[a dielectric-dependent hybrid+SOC] Ba₀.₅Sr₀.₅Zr₀.₂₅Sn₀.₇₅O₃/KNb₀.₅Ta₀.₅O₃ heterojunction on PrScO₃(001): valence band step from the second layer to the first layer = -0.421 eV, computed E_g(first layer) = 5.179 eV, computed E_g(second layer) = 3.208 eV
[r²SCAN] LaCuOTe [P4/nmm]: energy spacing of the two uppermost valence bands = 0.00 eV
[r²SCAN] Ag4 Sn2 Sr1 [P4₂/mnm, no. 136]: Im ε_inter at ħω = 0.5 eV = 52, Im ε_inter at ħω = 0.75 eV = 47, Im ε_inter at ħω = 1 eV = 33, Im ε_inter at ħω = 1.25 eV = 25, Im ε_inter at ħω = 1.5 eV = 20, Im ε_inter at ħω = 2 eV = 18
[r²SCAN] chalcopyrite ZnGeP₂: thermal expansion coefficient along the a axis at 300 K = 7.1 ×10⁻⁶ K⁻¹, axial thermal expansivity (1/b)(db/dT) at 300 K = 7.1 ×10⁻⁶ K⁻¹, linear thermal expansion coefficient along the c axis at 300 K = 4.9 ×10⁻⁶ K⁻¹ [measured: linear thermal expansion coefficient 7.8 10⁻⁶/K (tetragonal, single crystal, along a), linear thermal expansion coefficient 5 10⁻⁶/K (tetragonal, single crystal, along c)]
[r2SCAN+U] F6 Fe1 Mn1 V1 [C2, no. 5]: magnetization M = 0.67 μB per atom
[r²SCAN] Ag1 Ga1 Zn6 [R3̄, no. 148]: reflectance at 450 nm = 82 %, reflectance at 550 nm = 81 %, reflectance at 633 nm = 80 %, reflectance at 650 nm = 80 %
[r2SCAN+U] Au1 Fe1 O4 [I4₁md, no. 109], calculated at 600 K: phononic part of the thermal conductivity for heat flow along the crystallographic a axis = 6.3 W/m·K, lattice thermal conductivity along the b axis = 6.3 W/m·K, c-axis lattice thermal conductivity = 7.2 W/m·K
[r²SCAN] Sc4 Sn3 [I4̄3d, no. 220]: reflectance at 450 nm = 45 %, reflectance at 550 nm = 48 %, reflectance at 633 nm = 53 %, reflectance at 650 nm = 54 %
[r2SCAN+D4] C₁₄H₈S₂ [P2₁/c, no. 14]: cell volume per atom = 10.9 Å^3/atom [measured: volume 11.53 Å³/atom (293 K, diffraction)]
[r2SCAN+rVV10] Cd1 Hg2 S2 Se1 [Cmc2₁, no. 36], (100) surface plane, HgS termination above CdSe: half the trace of the surface stress tensor (tensile positive) = 0.1 N/m
[r2SCAN+rVV10 shifted to the HSE06 gap] K3NpCl6 [P21/c]: n at 589 nm along the indicatrix axis 28° from the crystallographic c axis = 1.61, refractive index for 589 nm light polarised at an angle of 61° to the a-axis = 1.62, refractive index n along [010] at λ = 589 nm = 1.63
[r²SCAN] Zr4PtZn3 [Pmm2]: total DOS at the Fermi energy calculated with SOC = 0.74 per eV per atom, cohesive energy including spin-orbit coupling = 4.47 eV atom⁻¹
[r²SCAN] La2 Pt2 Y1 [P4/mbm, no. 127]: average QTAIM atomic volume of La = 22.9 Å³, average QTAIM atomic volume of Y = 23.0 Å³, average QTAIM atomic volume of Pt = 31.0 Å³
[r2SCAN+rVV10] C30H22N8O2 [P-1]: single-crystal elastic constant C11 = 20.5 GPa, single-crystal elastic constant C12 = 11.1 GPa, single-crystal elastic constant C13 = 11.0 GPa, single-crystal elastic constant C22 = 18.8 GPa, single-crystal elastic constant C23 = 13.1 GPa, single-crystal elastic constant C33 = 32.3 GPa
[r²SCAN] K1 Li3 O12 Pa4 [Im3̄, no. 204]: nearest-neighbour bond length d(Li–O) = 2.16 angstrom, nearest-neighbour bond length d(Pa–O) = 2.18 angstrom, nearest-neighbour bond length d(K–O) = 2.92 angstrom
[HSE06+SOC] In₀.₄₃₇₅Ga₀.₅₆₂₅As₀.₆₂₅P₀.₃₇₅/In₀.₃₁₂₅Al₀.₃₁₂₅Ga₀.₃₇₅P heterojunction on GaAs(001): conduction band step from the first layer to the second layer = 0.320 eV, valence band step from the second layer to the first layer = 0.524 eV, computed E_g(first layer) = 1.20 eV, computed E_g(second layer) = 2.04 eV